Simulation summary

According to r2SCAN and r2SCAN+rVV10, ZrTe5 [Cm] has a refractive index for light polarized at θ = 1° from z and φ = 180° from x of 2.783, a nb of 5.279 and a refractive index for light polarized at θ = 89° from z and φ = 0° from x of 5.394.
According to DFT (r2SCAN), BiIn3S4 [Cc] has a refractive index for light polarized at θ = 58° from z and φ = 0° from x of 3.052, a refractive index for light polarized at θ = 32° from z and φ = 180° from x of 3.100 and a nb of 3.116.
At the DFT (r2SCAN) level, Ba2Ti6O11N2 [Cm] shows a refractive index for light polarized at θ = 82° from z and φ = 180° from x of 2.214, a refractive index for light polarized at θ = 8° from z and φ = 0° from x of 2.392 and a nb of 2.590.
At the r2SCAN and r2SCAN+rVV10 level, W3Se4S2 [P-6m2] shows a refractive index n⊥ for polarisation normal to c of 3.705 and an index of refraction for c-polarized light of 2.302.
At the DFT (r2SCAN) level, CsNbB2O6 [Pmn21] shows a refractive index for polarisation parallel to the a-axis of 1.803, a nb of 1.758 and an index of refraction for c-polarized light of 1.833.
According to DFT (r2SCAN), CaAg2SnS4 [I-42m] has a refractive index n⊥ for polarisation normal to c of 2.383 and an index of refraction for c-polarized light of 2.391.
At the DFT (r2SCAN) level, γ-TeO2 [P212121] shows a refractive index for polarisation parallel to the a-axis of 2.108, a nb of 2.092 and an index of refraction for c-polarized light of 2.206. Experiment gives TeO2 (P43212) a refractive index of 2.3479 (single crystal, at 1060 nm, along c, 273 K, 0 °C value of a linear temperature fit). Experiment gives TeO2 (tetragonal, P41212) a refractive index of 2.2597 (single crystal, at 632.8 nm, in the basal plane, 293 K).
According to DFT (r2SCAN), C4H5LiO6 [P21] has a nb of 1.470, a refractive index for light polarized at θ = 80° from z and φ = 180° from x of 1.546 and a refractive index for light polarized at θ = 10° from z and φ = 0° from x of 1.579.
According to DFT (r2SCAN), BaSrMgAsP [Cmc21] has a refractive index for polarisation parallel to the a-axis of 2.731, a nb of 2.715 and an index of refraction for c-polarized light of 2.757.
According to DFT (r2SCAN), BiCd4O(BO3)3 [Cm] has a refractive index for light polarized at θ = 25° from z and φ = 180° from x of 1.973, a nb of 2.004 and a refractive index for light polarized at θ = 65° from z and φ = 0° from x of 2.020.
At the DFT (r2SCAN) level, WSeS [P-6m2] shows a refractive index n⊥ for polarisation normal to c of 3.744 and an index of refraction for c-polarized light of 2.436.
According to r2SCAN and r2SCAN+rVV10, BaCaZnAs2 [Cmc21] has a refractive index for polarisation parallel to the a-axis of 3.120, a nb of 3.107 and an index of refraction for c-polarized light of 3.078.
At the DFT (r2SCAN) level, BaLaScO4 [I4mm] shows a refractive index n⊥ for polarisation normal to c of 2.092 and an index of refraction for c-polarized light of 2.150.
According to DFT (r2SCAN), Mg2InNbO6 [R3] has a refractive index n⊥ for polarisation normal to c of 2.056 and an index of refraction for c-polarized light of 2.023.
At the DFT (r2SCAN) level, La2WO6 [P212121] shows a refractive index for polarisation parallel to the a-axis of 2.118, a nb of 2.085 and an index of refraction for c-polarized light of 2.093.
According to DFT (r2SCAN), Na6WP4 [P63mc] has a refractive index n⊥ for polarisation normal to c of 2.341 and an index of refraction for c-polarized light of 2.467.
At the DFT (r2SCAN) level, ordered Ba0.5Sr0.5Al2O4 [Imm2] shows a refractive index for polarisation parallel to the a-axis of 1.692, a nb of 1.704 and an index of refraction for c-polarized light of 1.687.
At the DFT (r2SCAN) level, InAl2N3 [Cc] shows a nb of 2.262.
According to DFT (r2SCAN), GeNF [Cmc21] has a refractive index for polarisation parallel to the a-axis of 1.933, a nb of 1.650 and an index of refraction for c-polarized light of 1.914.
According to r2SCAN and r2SCAN+rVV10, ordered Mg0.2Cd0.8S [I-4] has a refractive index n⊥ for polarisation normal to c of 2.244 and an index of refraction for c-polarized light of 2.244.
According to DFT (r2SCAN), BaW2TeO9 [P21] has a refractive index for light polarized at θ = 18° from z and φ = 180° from x of 1.983, a refractive index for light polarized at θ = 72° from z and φ = 0° from x of 2.038 and a nb of 2.097.
According to r2SCAN and r2SCAN+rVV10, beta-AgI [P63mc] has a refractive index n⊥ for polarisation normal to c of 2.155 and an index of refraction for c-polarized light of 2.172. In the lab, it shows a refractive index of 2.21 (iodyrite, single crystal, at 589 nm, in the basal plane) and a refractive index of 2.22 (iodyrite, single crystal, at 589 nm, along c).